First-principles data

r2SCAN+rVV10 gives the cesium lanthanum bismuth sulfide Cs3LaBi2S6 [C2/m] a V/N of 30.8 Å³ per atom.
HSE06 hybrid DFT predicts that tripotassium hydrogen diselenate [C2/m] has a V/N of 16.3 Å³ per atom. In the lab, K3HSe2O8 (C2/c) shows a volume of 15.53 Å³/atom (diffraction).
r2SCAN meta-GGA predicts that magnesium orthovanadate [Cmce] (+1.2% uniaxial deformation along [001]) has a V/N of 11.1 Å³ per atom.
Stillinger-Weber (force field) gives Cd5SSe3Te [R3m] (at 8 GPa) a V/N of 24.9 Å³ per atom.